{"formula": "Zr2Pd2AgAuIn2", "sg": "P-4m2, no. 115", "xc": "r²SCAN", "mean net atomic charge of Zr from Bader analysis [e]": 1.66, "mean net atomic charge of Pd from Bader analysis [e]": -1.03, "mean net atomic charge of Ag from Bader analysis [e]": -0.67, "mean net atomic charge of Au from Bader analysis [e]": -1.18, "mean net atomic charge of In from Bader analysis [e]": 0.29}
{"formula": "Ca3GeO5", "sg": "P-43m, no. 215", "case": "-1% isotropic strain within the (001) plane", "xc": "PBEsol", "remark": "doubtful", "directionally averaged hole effective mass (harmonic mean) [mₑ]": 1.922}
{"formula": "YPTeSe3", "sg": "P-1, no. 2", "xc": "r2SCAN+rVV10", "electron band mass [mₑ]": 0.87}
{"formula": "Zn2NCl", "sg": "Pna21, no. 33", "xc": "r2SCAN, of the electrons alone, at long wavelengths", "birefringence": 0.047, "RI": 2.084}
{"formula": "chalcopyrite lithium selenoindate", "xc": "r2SCAN and r2SCAN+rVV10", "remark": "signs depend on the cell's orientation", "r63 [pm/V]": -3.77, "r41 [pm/V]": -2.75}
{"formula": "ScNbO4", "sg": "C2/m", "xc": "r²SCAN", "effective mass of electrons along the crystallographic b axis [mₑ]": 0.66, "electron effective mass at 29° from the normal to the ab plane [mₑ]": 1.2, "electron effective mass me* at 29° from a [mₑ]": 2.3}
{"formula": "InGeSe3", "sg": "P-31m, no. 162", "xc": "r2SCAN with spin–orbit coupling", "remark": "The undoped crystal's own electrons and holes change the coefficient by 10 μV/K or more up to 10¹⁸ per cm³ at 900 K, and the second set's often at heavier doping and lower temperature too. Those values hang on the gap, and on giving electrons and holes the same relaxation time. r2SCAN usually makes a gap too narrow. HSE06 gives these bands a gap of 1.38 eV", "σ/τ at zero doping and T = 600 K [×10¹⁸ per Ω m s]": 0.00030, "σ/τ at zero doping and T = 900 K [×10¹⁸ per Ω m s]": 0.015}
{"formula": "Sr3Sc2O6", "sg": "I4/mmm", "case": "(103) surface, ending in Sr over 2 O, from the bulk band edges", "xc": "r²SCAN", "surface EA [eV]": 0.42}
{"formula": "BiTeI (bismuth tellurium iodide)", "sg": "P3m1, no. 156", "experiment": "formation enthalpy -82.58 kJ/mol (298 K, EMF data of Aliev and Babanly 2008)", "xc": "PBE", "formation energy from the elements [eV/atom]": -0.38}
{"formula": "amorphous Hf83Pb12Si5 oxide", "xc": "r2SCAN+rVV10", "remark": "a learned potential made the glass", "high-frequency relative permittivity (ε∞)": 4.29, "static relative permittivity": 19.3}
{"formula": "BaPtGa", "sg": "P63/mmc, no. 194", "case": "cell parameters taken from SrPtGa", "xc": "r²SCAN", "phonon-limited in-plane resistivity ρab at 300 K [μΩ cm]": 24.49, "phonon-limited resistivity along the c axis at 300 K [μΩ cm]": 42.22, "e-ph coupling constant": 0.534, "300 K electron mean free path [nm]": 5.553}
{"formula": "alpha-tellurium(IV) oxide", "case": "Cu_i defect, under the most favorable growth conditions for the defect", "xc": "r2SCAN with HSE06 band edges", "ΔEf(q = +3) with the Fermi energy at the VBM [eV]": -2.40, "ΔEf(q = +2) with the Fermi energy at the VBM [eV]": -2.17, "ΔEf(q = +1) with the Fermi energy at the VBM [eV]": -0.69, "ΔEf(q = 0) with the Fermi energy at the VBM [eV]": 2.70, "ΔEf(q = -1) with the Fermi energy at the VBM [eV]": 5.03}
{"formula": "AgScSnSe3", "sg": "Pnma, no. 62", "xc": "r2SCAN+rVV10", "energy above the hull (EAH) [meV atom⁻¹]": 87, "cohesive energy (E_coh) [eV/atom]": 4.09, "mass density [g/cm³]": 5.73, "formation enthalpy with spin-orbit coupling [eV/atom]": -0.931}
{"formula": "Ti3Si", "sg": "Fm-3m, no. 225", "xc": "LDA", "remark": "doubtful: the smearing may have much effect on the result", "total magnetic moment per atom [μB/atom]": 0.17}
{"formula": "In4BiSb3", "sg": "I4mm", "case": "at 1 GPa", "xc": "HSE06", "density of states N(E) averaged over approximately EF ± 0.2 eV [states/eV per atom]": 0.209}
{"formula": "wurtz-stannite Cu2MgSiS4", "case": "Cu_Mg defect", "xc": "DD-RSH-CAM", "(0/+) CTL above the VBM [eV]": 0.49, "(0/+) CTL below the CBM [eV]": 3.33, "(−/0) CTL above the VBM [eV]": 1.24, "(−/0) CTL below the CBM [eV]": 2.59}
{"formula": "K3SmNb2O8", "sg": "P-3m1, no. 164", "xc": "r²SCAN", "remark": "4f levels left out", "energy above the hull (EAH) [meV atom⁻¹]": 39, "mass density [g/cm³]": 3.82}
{"formula": "GeSe2 (germanium(IV) selenide)", "sg": "P63mc, no. 186", "xc": "optB88-vdW", "lowest zone-centre optic mode frequency (negative when imaginary) [cm^-1]": 20.84}
{"formula": "CaMgSi (calcium magnesium silicide)", "sg": "P4/nmm, no. 129", "experiment": "CaMgSi (Pnma): band gap 0.26 eV (photoemission)", "xc": "HSE06", "theoretical min. direct gap [eV]": 0.469}
{"formula": "NiZn2", "sg": "P4/mmm", "xc": "r²SCAN", "C_abs/V of a small sphere in water (400–700 nm) [μm²/μm³]": 24, "C_abs/V of a small sphere in water (700–1350 nm) [μm²/μm³]": 6.4}
{"formula": "Ag2GeO3 (silver metagermanate)", "sg": "P212121, no. 19", "case": "300 K", "xc": "r²SCAN", "median MFP of heat-carrying phonons [nm]": 11, "v_median of heat-carrying phonons [km s⁻¹]": 1.5, "thermal-conductivity-weighted median phonon lifetime [ps]": 6.5}
{"formula": "SnFBr", "sg": "P21/m", "xc": "vdW-DF-cx", "electron band mass [mₑ]": 0.30}
{"formula": "ZrNiCuAl", "sg": "P-3m1, no. 164", "xc": "r²SCAN", "elastic constant C11 [GPa]": 259, "elastic constant C12 [GPa]": 99.8, "elastic constant C13 [GPa]": 93.0, "elastic constant C33 [GPa]": 241, "elastic constant C44 [GPa]": 68.5, "elastic constant C14 [GPa]": -12.8}
{"formula": "In2MnZr2S6(010) surface", "sg": "C2/m, no. 12", "case": "10.9 Å thick film", "xc": "AM05", "remark": "not the ground state", "largest atomic spin magnetic moment [Bohr magnetons]": 4.420}
{"formula": "Cr3Fe3Si2P", "sg": "P-62m, no. 189", "xc": "r²SCAN", "cell volume per atom [Å3/atom]": 12.0}
{"formula": "Sr7Nb6O21", "sg": "R-3", "case": "(0001) surface, ending in Sr over 3 O", "xc": "r²SCAN", "half the trace of the surface stress tensor (tensile positive) [N/m]": -0.9}
{"formula": "Y2TeSe2", "sg": "Immm", "xc": "derived from AMSET without the carriers' screening of phonons (r2SCAN's bands fitted to HSE06's, with spin-orbit coupling), and from the phonons' Boltzmann equation (r2SCAN)", "ZT_max (p-type, T = 600 K, κph scaled from 300 K)": 0.13}
{"formula": "TiVNi6", "sg": "P-6m2, no. 187", "xc": "r²SCAN", "intraband plasma frequency [eV]": 2.52, "rms electron group velocity at EF [×10⁵ m/s]": 2.35, "figure of merit ρ0λ [×10⁻¹⁶ Ω m²]": 23.6, "smallest principal plasma frequency [eV]": 2.50, "ħω_p (max) [eV]": 2.56, "resistivity scaling figure of merit ρλ for the best axis [×10⁻¹⁶ Ω m²]": 18.8}
{"formula": "Cs2Se2", "sg": "Pbam, no. 55", "xc": "r2SCAN+rVV10", "total magnetic moment per atom [μB/atom]": 0.00}
{"formula": "monolayer WSi2N4 on Zr(10-10)", "xc": "r2SCAN+rVV10 with HSE06 band edges", "remark": "the sheet didn't stay whole; this method failed a lab check: a barrier's change between two contacts, against spectra", "barrier height ΦBn [eV]": 0.369, "barrier height ΦBp [eV]": 2.325}
{"formula": "Cd4SnS4Te", "sg": "R3m, no. 160", "xc": "TASK", "density of states N(E) averaged over approximately EF ± 0.2 eV [states/eV per atom]": 0.082}
{"formula": "Fr3Rb2AgSbP", "sg": "R3m, no. 160", "xc": "PBEsol", "directionally averaged hole effective mass (harmonic mean) [mₑ]": 0.890}